Task: give the experimental result for K2TiI6O18 (R-3, hexagonal axes, Z = 3, 296 K, diffraction).
Answer: volume of the unit cell 1249 Å³, or 15.42 Å³ per atom

Q: What volume of the unit cell has been measured for Cd2Re2O7 (α-pyrochlore, Fd-3m, 88 atoms per cell)?
A: 1068 Å³, or 12.14 Å³ per atom.

Q: What volume of the unit cell has been measured for Ba5Ta4O15 (5H, P-3m1, 24 atoms per cell)?
A: 341.5 Å³, or 14.23 Å³ per atom.

Q: What volume of the unit cell has been measured for AlMo4S8 (R3m, hexagonal axes, Z = 3, diffraction)?
A: 687.6 Å³, or 17.63 Å³ per atom.

Q: What volume of the unit cell has been measured for CoSi2 (fluorite, Fm-3m, 12 atoms per cell, 298 K)?
A: 154.4 Å³, or 12.87 Å³ per atom.

Task: give the experimental result for CuCl (sphalerite, F-43m, 8 atoms per cell).
Answer: volume of the unit cell 157.5 Å³, or 19.68 Å³ per atom

Q: What volume of the unit cell has been measured for K3U3Si2O13 (P-62c, Z = 2, 293 K, diffraction)?
A: 657.1 Å³, or 15.65 Å³ per atom.

Task: give the experimental result for YNiGe3 (SmNiGe3-type orthorhombic, Cmmm, Z = 4, powder XRD).
Answer: volume of the unit cell 355.1 Å³, or 17.76 Å³ per atom

Q: What volume of the unit cell has been measured for ReH4NO4 (I41/a, 40 atoms per cell, 100 K, diffraction)?
A: 447.8 Å³, or 11.19 Å³ per atom.

Q: What volume of the unit cell has been measured for HfSi2 (Cmcm, 12 atoms per cell, diffraction)?
A: 194.8 Å³, or 16.23 Å³ per atom.

Q: What volume of the unit cell has been measured for GdNi4Au (MgSnCu4 type, F-43m, 24 atoms per cell, X-ray powder diffraction)?
A: 362.2 Å³, or 15.09 Å³ per atom.

Q: What volume of the unit cell has been measured for Mg3Pr (BiF3 (DO3) type, Fm-3m, Z = 4)?
A: 403.6 Å³, or 25.22 Å³ per atom.

Task: give the experimental result for HgBa2CuO4 (P4/mmm, 8 atoms per cell).
Answer: volume of the unit cell 143.8 Å³, or 17.97 Å³ per atom

Q: What volume of the unit cell has been measured for PbCO3 (Pnma, 20 atoms per cell, diffraction)?
A: 270.1 Å³, or 13.50 Å³ per atom.

Q: What volume of the unit cell has been measured for RhMn (β (CsCl type), Pm-3m, Z = 1, quenched from 900/550 °C)?
A: 28.4 Å³, or 14.20 Å³ per atom.

Task: give the experimental result for C4H7O4N3S (P21/c, 76 atoms per cell, 293 K, diffraction).
Answer: volume of the unit cell 743.5 Å³, or 9.78 Å³ per atom

Q: What volume of the unit cell has been measured for Er5Ga3 (P63/mcm, Z = 2, diffraction)?
A: 399.3 Å³, or 24.96 Å³ per atom.

Task: give the experimental result for Rb2O (fluorite, Fm-3m, 12 atoms per cell).
Answer: volume of the unit cell 302.1 Å³, or 25.18 Å³ per atom

Q: What volume of the unit cell has been measured for Ho2Te4O11 (C2/c, 68 atoms per cell, diffraction)?
A: 978.4 Å³, or 14.39 Å³ per atom.

Q: What volume of the unit cell has been measured for YbAl8Co2 (Pbam, Z = 4, diffraction)?
A: 706.3 Å³, or 16.05 Å³ per atom.

Q: What volume of the unit cell has been measured for BaMg2Ge2 (ThCr2Si2 type, I4/mmm, 10 atoms per cell)?
A: 247.1 Å³, or 24.71 Å³ per atom.

Task: give the experimental result for Fe (Im-3m, 2 atoms per cell, 298 K).
Answer: volume of the unit cell 23.64 Å³, or 11.82 Å³ per atom

Q: What volume of the unit cell has been measured for Li2H4C2SN2O6 (P21/c, 68 atoms per cell, 110 K, diffraction)?
A: 654.8 Å³, or 9.63 Å³ per atom.

Task: give the experimental result for Pd5AlI2 (tetragonal van der Waals layered, I4/mmm, 16 atoms per cell, single crystal, 101 K, single-crystal X-ray diffraction).
Answer: volume of the unit cell 316.9 Å³, or 19.80 Å³ per atom

Q: What volume of the unit cell has been measured for LaCrO3 (Pnma, Z = 4, 11 K, diffraction)?
A: 233.6 Å³, or 11.68 Å³ per atom.

Task: give the experimental result for HfCo3B2 (R-3m, hexagonal axes, Z = 9, polycrystal, powder XRD).
Answer: volume of the unit cell 554.5 Å³, or 10.27 Å³ per atom

Q: What volume of the unit cell has been measured for H6C6SN2 (P21/c, 60 atoms per cell, 300 K, diffraction)?
A: 669.9 Å³, or 11.16 Å³ per atom.

Q: What volume of the unit cell has been measured for Fe2B(PO4)3 (hexagonal, P63/m, 36 atoms per cell, single crystal)?
A: 414.6 Å³, or 11.52 Å³ per atom.

Task: give the experimental result for C11H5Cl2N (P-1, Z = 2, 174 K, diffraction).
Answer: volume of the unit cell 477.6 Å³, or 12.57 Å³ per atom

Q: What volume of the unit cell has been measured for PaOS (tetragonal, P4/nmm, Z = 2)?
A: 98.28 Å³, or 16.38 Å³ per atom.

Task: give the experimental result for K2Ni3Se4 (Fddd, 72 atoms per cell, cell quoted from ICSD).
Answer: volume of the unit cell 1663 Å³, or 23.09 Å³ per atom

Task: give the experimental result for MgO (periclase, Fm-3m, 8 atoms per cell).
Answer: volume of the unit cell 74.71 Å³, or 9.34 Å³ per atom